Computed values

formula, case, functional, computed band gap [eV], expt.
wurtzite BeO, +1% biaxial strain in the (10-10) plane, GLLB-SC, 11.10, "unstrained BeO (wurtzite, P63mc): band gap = 10.6 eV"